| Crystal | Space group | Functional | Atomic volume [Å3/atom] | measured |
|---|---|---|---|---|
| BP | P-6m2 | DFT (PBEsol) | 10.2 | BP (F-43m): volume = 11.68 Å³/atom (diffraction) |
| TiTaCu2 | P-6m2 | DFT (PBE) | 15.2 | - |
| H<sub>3</sub>Li<sub>2</sub>Na | Immm | r²SCANh | 10.2 | - |
| HfIrZr | Fmmm | DFT (r2SCAN) | 20.1 | - |